DFT results

| crystal | space group | case | measured | theory | remark | result |
|---|---|---|---|---|---|---|
| Ba3(BO3)2 | R-3c | holes | - | HSE06 + spin-orbit coupling | The holes are so heavy that they may hop rather than move in bands, which the calculation assumes | Seebeck coefficient (1e+18 cm⁻³ doping, 300 K) 876 μV/K; Seebeck coefficient (1e+19 cm⁻³ doping, 300 K) 678 μV/K; Seebeck coefficient (1e+20 cm⁻³ doping, 300 K) 480 μV/K; Seebeck coefficient (1e+21 cm⁻³ doping, 300 K) 282 μV/K |
| Y2VPO8 | I-4m2 | - | - | PET-OMAD-S (machine-learned potential) | - | lowest optical phonon frequency at Γ (imaginary shown as negative) 106.6 1/cm; average lattice thermal conductivity at room temperature 8.059 W/mK; lattice thermal conductivity perpendicular to the c axis at room temperature 6.370 W/mK; lattice thermal conductivity parallel to c (300 K) 11.44 W/mK; isotopically pure lattice thermal conductivity κ_pure at room temperature, averaged over x, y and z 8.068 W/mK |
| Rb3NaAuICl2 | Pm | +1.5% shear strain between [100] and [010] | - | DFT-r2SCAN | - | lowest optical phonon frequency at Γ (imaginary shown as negative) 28.44 1/cm |
| O-form P2O5 | - | holes | - | HSE06 + spin-orbit coupling | The holes are so heavy that they may hop rather than move in bands, which the calculation assumes | Seebeck coefficient (1e+18 cm⁻³ doping, 600 K) 860 μV/K; Seebeck coefficient (1e+19 cm⁻³ doping, 600 K) 661 μV/K; Seebeck coefficient (1e+20 cm⁻³ doping, 600 K) 463 μV/K; Seebeck coefficient (1e+21 cm⁻³ doping, 600 K) 268 μV/K |
| Nb7Si | I4/mmm | on the lattice of V7Si | - | DFT-r2SCAN | - | near-Fermi-level density of states (DOS, window half-width ≈ 0.2 eV) 0.767 states/eV per atom |
| CaLaIrGa | Amm2 | - | - | DFT-r2SCAN | - | electron occupation of the 5d subshell per lanthanum atom 2.3; band center ε_5d − E_F of occupied La states -2.27 eV; electron occupation of the 4f subshell per lanthanum atom 0.2; band center ε_4f − E_F of occupied La states -1.74 eV; electron occupation of the 5d subshell per iridium atom 8.1; band center ε_5d − E_F of occupied Ir states -2.44 eV |
| austenitic Ni2FeGa | - | - | - | DFT-r2SCAN | - | average net Bader charge per Ni atom -0.36 e; average net Bader charge per Fe atom 0.47 e; average net Bader charge per Ga atom 0.25 e |
| 1L MoTe2/Ta2Se interface | - | - | - | r²SCAN+rVV10 with HSE06 band edges | this method failed a lab check: a barrier's change between two contacts, against spectra | electron Schottky barrier 0.306 eV; hole Schottky barrier 1.07 eV |
| La4YSb5 | I4/m | - | - | r²SCAN+rVV10 | - | ε_2^inter(3 eV) 11; ε_2^inter(5 eV) 10 |
| CoCO3 | R-3c | - | bulk modulus 125 GPa (calcite structure, powder, 300 K, high-pressure energy-dispersive XRD) | rVV10 | - | bulk modulus 127 GPa |
| K2BiMoO4(PO4) | Ibca | - | - | DFT-r2SCAN | - | 11 component of the elastic stiffness tensor in Voigt notation 109 GPa; 12 component of the elastic stiffness tensor in Voigt notation 38.0 GPa; 13 component of the elastic stiffness tensor in Voigt notation 22.5 GPa; 22 component of the elastic stiffness tensor in Voigt notation 117 GPa; 23 component of the elastic stiffness tensor in Voigt notation 26.4 GPa; 33 component of the elastic stiffness tensor in Voigt notation 86.2 GPa |
| zircon-type LaVO4 | - | vanadium self-interstitial | - | DD-RSH-CAM | - | E(4+/3+) - E_VBM 2.29 eV; E_CBM - E(4+/3+) 3.97 eV; E(3+/2+) - E_VBM 2.78 eV; E_CBM - E(3+/2+) 3.47 eV |
| Bi2CrO6 | Aea2 | - | - | DFT-r2SCAN | - | spontaneous polarization P_s 20.3 μC/cm²; upper-bound estimate of the polarization reversal barrier E_b 0.2 meV per atom; upper bound on the polar well depth 0.2 meV per atom; excess energy of the non-polar reference phase over the polar crystal 0.2 meV per atom |
| Y3HfRu4 | P4/mmm | - | - | DFT-r2SCAN | - | reflectivity for light of wavelength 450 nm 37 %; reflectivity for light of wavelength 550 nm 44 %; reflectivity for light of wavelength 633 nm 49 %; reflectivity for light of wavelength 650 nm 50 % |
| Al2Te2S | P-3m1 | - | - | r²SCAN+rVV10 | - | density 3.79 g/cm3; cohesive energy E_c 3.75 eV per atom |
| CaMg2AsSb | P3m1 | - | - | PBEsol+D3 | - | formation enthalpy -0.8 eV per atom |